Experimental results

- Ni2TiAl (Cu2MnAl type, Fm-3m, 16 atoms per cell): conventional cell volume (experimental) 202.5 Å³
- AlBiCl6 (P21/c, Z = 4, diffraction): conventional cell volume (experimental) 953.4 Å³